Calculated properties

Compound, Symmetry, System, Functional, Remark, Result, experimental value
AlNaSe2, C2, +2.4% uniaxial strain parallel to [010], MACE-MPA-0 (machine-learned potential), -, volume 37.3 Å³ per atom, unstrained AlNaSe2 (C2/c): volume 24.88 Å³/atom (diffraction)
Mg2Au6ZnAl, P-1, -, r²SCAN, -, states at the Fermi level per eV per atom of its element (Au 5d) 0.060; states at the Fermi level per eV per atom of its element (Zn 3d) 0.004; states at the Fermi level per eV per atom of its element (Al 3p) 0.32, -
Gd3InO6, R-3, -, r²SCAN, -, energy above hull 8 meV/atom; cohesive energy 6.40 eV/atom; density 7.53 g/cm³, -
BaFe4Ge6Ru2Sr2, I4/mmm, "u: 6.1, double counting: fixed, bands: r2scan, kelvin: 600", r2SCAN+DMFT at 600 K with U = 6.1 eV and a fixed double counting, -, "magnetic ions' share of the states at the poorer edge of the gap by DMFT, taken as 0 if there is no gap or a wide band sets it 0.00 %", -
Ga2GeRh5, Pbam, -, r²SCAN, -, absorption of a small sphere in water (400 to 700 nm) 13 μm²/μm³; absorption of a small sphere in water (700 to 1350 nm) 3.8 μm²/μm³, -
Ag3Ca2Zn2, C2/m, -, r²SCAN, -, bulk modulus 56 GPa, -
Ag4Ga3In, Imm2, -, r²SCAN, -, states at the Fermi level per eV per atom of its element (Ag 4d) 0.056; states at the Fermi level per eV per atom of its element (In 5s) 0.10; states at the Fermi level per eV per atom of its element (In 5p) 0.34; states at the Fermi level per eV per atom of its element (Ga 4s) 0.10; states at the Fermi level per eV per atom of its element (Ga 4p) 0.43, -
BiFMgO2, P2_1/m, -, r2SCAN shifted to the HSE06 gap, -, refractive index at long wavelengths 1.92; electronic permittivity 3.68; refractive index at 589 nm 1.97; birefringence at long wavelengths 0.095; birefringence at 589 nm 0.108; Abbe number 27, -
TiSiO4 (titanium orthosilicate), #216, Tb at the Ti position, r2SCAN with HSE06 band edges, further charges may be stable; 4f levels left out, transition level above valence band (0/-1) 2.13 eV; transition level below conduction band (0/-1) 3.72 eV, -
Ca2F8SrZn, P2/m, -, r2SCAN + SOC, -, r2SCAN gap with the coupling 6.15 eV, -
As4Ba3Sn, Pnma, -, r2SCAN+rVV10, -, energy above hull 28 meV/atom; cohesive energy 3.88 eV/atom; density 5.43 g/cm³; formation energy with spin-orbit coupling -1.077 eV/atom, -
Tc3Ir, P63/mmc, -, r²SCAN, -, field gradient Vzz (Tc) -3.40 ×10²¹ V/m²; field gradient's asymmetry (Tc) 0.77; quadrupole coupling size (Tc) 10.6 MHz; highest NQR line (Tc) 1.68 MHz, -
S2Se4Zr3, R3, -1% uniaxial strain parallel to [0001], GFN1-xTB (tight binding), doubtful: it relaxed to a cell whose proportions differ from the given one's by over 8%; without LO-TO splitting, highest zone-center phonon frequency 259 cm⁻¹, -
Ba2ZrTiN4, P4mm, "+2.4% biaxial strain in the (001) plane, other dimensions held", LDA, -, lowest optical phonon at the zone centre (negative if imaginary) 71.69 cm⁻¹, -
Al2Cu3Pd3, Pmmm, -, r²SCAN, -, width of hyperbolic range 0.00 eV; mean interband ε2 from 800 to 2500 nm 45, -
AgCu4Hf, F-43m, -, r²SCAN, -, interband ε2 (0.5 eV) 34; interband ε2 (0.75 eV) 50; interband ε2 (1 eV) 40; interband ε2 (1.25 eV) 28; interband ε2 (1.5 eV) 31; interband ε2 (2 eV) 19, -
rhombohedral BaO3Ti, -, interstitial Ti (Ti_i), HSE, -, transition level above valence band (+4/+3) 2.23 eV; transition level below conduction band (+4/+3) 1.97 eV; transition level above valence band (+3/+2) 3.86 eV; transition level below conduction band (+3/+2) 0.35 eV, -
Gd5Lu3O12, I2_12_12_1, -, r²SCAN, -, hole mass (along a) 4.4 m_e; hole mass (along b) 5.5 m_e; hole mass (along c) 7.3 m_e, -
H6Ni2Yb, P6/mmm, -, r²SCAN, -, reflectance (450 nm) 27 %; reflectance (550 nm) 19 %; reflectance (633 nm) 20 %; reflectance (650 nm) 21 %, -
ScNiGe, Pnma, -, r²SCAN, "metallic, and in good metals electrons carry most of the heat", electronic thermal conductivity by Wiedemann Franz at 300 K 22 W/(m K); bulk over shear modulus 1.94; longitudinal sound speed 5.95 km/s; transverse sound speed 3.29 km/s; mean sound speed 3.67 km/s; Debye temperature 439 K; minimum lattice thermal conductivity 1.1 W/(m K), -
MoNa2O6Sc2, C2/m, -, HSE, -, sizes of the largest moments within atomic spheres (Mo) 1.10 μB, -
zircon-type ErO4P, -, N on the O site (NO), r2SCAN with HSE06 band edges, -, zero phonon line (electron capture at charge 0) 5.20 eV; relaxation energy (electron capture at charge 0) 1.20 eV; mean phonon energy (electron capture at charge 0) 79 meV; lower bound on the Huang Rhys factor (electron capture at charge 0) 15.1; emission peak if radiative (electron capture at charge 0) 4.00 eV, -
RuAl(110) coating on 4H-type SiC(11−20), -, -, r2SCAN+rVV10, this method failed its lab check, work of separation 3.60 J/m²; work of adhesion (at most twice the metal's surface energy) 3.60 J/m²; contact angle 71 degrees, -
Au2SbSr2, C2/m, "neutral Sb vacancy (VSb), 30-atom simulation cell, with respect to the elemental phases", PET-OMAD-S (machine-learned potential), -, formation energy 2.18 eV, -
Al16Si2B6O37, C2/m, -, r²SCAN, -, elastic constant (C44) 109 GPa; elastic constant (C55) 98.7 GPa; elastic constant (C66) 102 GPa; elastic constant (C15) -5.2 GPa; elastic constant (C25) 17.4 GPa; elastic constant (C35) 8.9 GPa, -
Zr8Co2RhCu, C222, -, r²SCAN, -, field gradient Vzz (Rh) -10.5 ×10²¹ V/m²; field gradient's asymmetry (Rh) 0.26; field gradient Vzz (Cu) -0.41 ×10²¹ V/m²; field gradient's asymmetry (Cu) 0.02; quadrupole coupling size (Cu) 2.16 MHz; highest NQR line (Cu) 1.08 MHz, -
BiCs3S9U2, P-3m1, -, r2SCAN+rVV10 shifted to the HSE06 gap, -, refractive index at long wavelengths 3.10; electronic permittivity 9.61; refractive index at 589 nm 2.91; birefringence at long wavelengths 0.121; birefringence at 589 nm 0.432; onset of direct absorption at 1 per μm 1.27 eV, -
CuInSnSe4, I-4, (001) surface, r2SCAN+rVV10, -, surface energy 0.60 J/m², -
Cr2GeNiO6, R3, -, r2SCAN+U, -, shear modulus 118 GPa; Young's modulus 302 GPa; Poisson ratio 0.28; density 5.68 g/cm³; hydrostatic bulk modulus 226 GPa; universal anisotropy index 0.04, -
LaZnSn, P63/mmc, -, r²SCAN, -, states at the Fermi level 0.15 per eV per atom, -
Cu2NiPt, I-4m2, -, PET-OMat-S (machine-learned potential), -, lowest optical phonon at the zone centre (negative if imaginary) 138.9 cm⁻¹, -
glassy (ZrO2)0.444(HfO2)0.321(Nb2O5)0.142(Al2O3)0.093, -, -, r2SCAN+rVV10, a learned potential made the glass; this method failed its lab check; its conductivities tend to be low, Allen-Feldman thermal conductivity (100 K) 0.425 W/(m K); Allen-Feldman thermal conductivity (150 K) 0.607 W/(m K); Allen-Feldman thermal conductivity (200 K) 0.745 W/(m K); Allen-Feldman thermal conductivity (250 K) 0.846 W/(m K); Allen-Feldman thermal conductivity (400 K) 1.01 W/(m K); Allen-Feldman thermal conductivity (500 K) 1.06 W/(m K), -